Calculations on AlInS$_2$Se (space group Cmc2$_1$, orthorhombic) (-1.5% biaxial strain parallel to (010)) with r²SCAN+D3(BJ) yield an energy relative to the unstrained cell of 4.491 meV/atom and a mean in-plane stress, positive in tension of -2.064 GPa.

Calculations on calcite-type iron borate (space group R-3c, rhombohedral) with r²SCAN+rVV10 yield a volume of 8.9 Å³ per atom. When it is measured, the volume is 8.95 Å³/atom (diffraction).

With DFT-LDA, we obtain for Cd$_4$Hg$_4$S$_7$Se (space group P3m1, trigonal) (remark: doubtful: it includes the strain energy of another functional's geometry) a formation energy of -0.45 eV per atom.

Calculations on the anatase-structured TiO$_2$(101)–V(110) interface with r²SCAN+rVV10 with HSE06 band edges yield an electron barrier of 0.01 eV.

With r²SCAN, we obtain for Ag$_3$BaPd$_2$ (space group P6/mmm, hexagonal) a volume of 21.0 Å³ per atom.

Calculations on NaPd$_6$Sn$_4$ (space group P-6m2, hexagonal) with r²SCAN yield a density of 8.98 g/cm³, an energy above competing phases of 9 meV/atom, a cohesive energy of 4.01 eV/atom and a states at Fermi level of 0.33 per eV per atom.

Calculations on substitutional Ge on the As site in As$_4$Ba$_3$Si$_2$ (space group C2/c, monoclinic) (8f site at (0.25, 0.2, 0.29)) with HSE yield a transition level above valence band (+1/0) of 0.29 eV, a transition level below conduction band (+1/0) of 1.04 eV, a transition level above valence band (0/-1) of 0.87 eV and a transition level below conduction band (0/-1) of 0.45 eV.

Calculations on gurimite (barium orthovanadate) with r²SCAN0 yield a lattice constant a of 5.767 Å and a lattice constant c of 21.227 Å. As measured, Ba3V2O8 (R-3m) has a = 5.762, c = 21.287 Å (diffraction).

With r²SCAN, we obtain for a (1 1 0)-oriented surface of CoFe$_5$Pt$_4$ (space group Pmmm, orthorhombic) (4.3-Å-thick slab) a density of states within about 0.2 eV of the Fermi level of 0.787 states/eV per atom, a spin polarisation near the Fermi level of -54.44 % and a largest spin moment on one atom of 3.483 μB.

With HSEsol, we obtain for monoclinic copper germanium sulfide a formation energy of -0.46 eV per atom. Experiment gives it a formation enthalpy of -214 kJ/mol, or -0.369 eV per atom (by electromotive force measurements).

Calculations on In$_4$PdZn (space group P4/mmm, tetragonal) with DFT-LDA yield an elastic constant C33 of 107.7 GPa, an elastic constant C44 of 34.28 GPa, a Poisson's ratio (Hill average) of 0.327, a longitudinal speed of sound in a polycrystal of 3.792 km/s, a transverse speed of sound in a polycrystal of 1.921 km/s and an elastic Debye temperature of 231.4 K.

Calculations on the GaAs(111)B (F-43m)/La$_2$O$_2$S(0001) (P-3m1) interface with r²SCAN+rVV10 yield a work of separation of 0.965 J/m², a shortest distance across of 1.82 Å and an interface dipole of 0.993 eV.

With r²SCAN, we obtain for F$_7$SbZn (space group Imma, orthorhombic) an electron Frohlich coupling of 5.18, an electron polaron binding of 210 meV, an electron polaron mass of 3.2 m_e, a hole Frohlich coupling of 8.93 and a mean longitudinal polar phonon of 38 meV.

Calculations on electrons in tungsten dinitride (space group Fd-3m, cubic) with HSE06 with spin–orbit coupling yield a Seebeck coefficient at 300 K (doping 1e+18 per cm³) of -364 μV/K, a Seebeck coefficient at 300 K (doping 1e+19 per cm³) of -179 μV/K and a Seebeck coefficient at 300 K (doping 1e+20 per cm³) of -55 μV/K.

With HSE06 with spin–orbit coupling, we obtain for electrons in Cs$_4$O$_5$Sb$_2$ (space group Cm, monoclinic) a Seebeck coefficient at 900 K (doping 1e+18 per cm³) of -756 μV/K, a Seebeck coefficient at 900 K (doping 1e+19 per cm³) of -558 μV/K, a Seebeck coefficient at 900 K (doping 1e+20 per cm³) of -360 μV/K and a Seebeck coefficient at 900 K (doping 1e+21 per cm³) of -169 μV/K.

Calculations on Mo$_3$Nb$_2$Ti (space group Cmmm, orthorhombic) with GGA-PBEsol yield a density of states within about 0.4 eV of the Fermi level of 1.022 states/eV per atom.